Computed values

SiGe [Imm2, no. 44], -2.4% equibiaxial strain in (001), other strain components zero by Tersoff (force field) (remark: without LO-TO splitting) => top zone-centre optical mode 543 cm^-1 [experiment: Si0.5Ge0.5 (diamond-type random alloy, Fd-3m): highest zone-centre phonon = 490 cm⁻¹ (film, 300 K, Raman scattering)]
TaMn4Ru [F-43m], -1% biaxial strain in the (111) plane by hybrid DFT (HSE06) (remark: without LO-TO splitting) => top zone-centre optical mode 378 cm^-1
rutile SnO2, biaxially strained by -3.6% in the (100) plane by DFT (r2SCAN) (remark: without LO-TO splitting) => top zone-centre optical mode 783 cm^-1 [experiment: unstrained SnO2 (rutile, P42/mnm): highest zone-centre phonon = 776 cm⁻¹ (single crystal, B2g, Raman)]
TiV2Ga3 [Cmmm], +2.4% uniaxial strain along [010], other dimensions held by DFT (PBEsol) (remark: without LO-TO splitting) => top zone-centre optical mode 308 cm^-1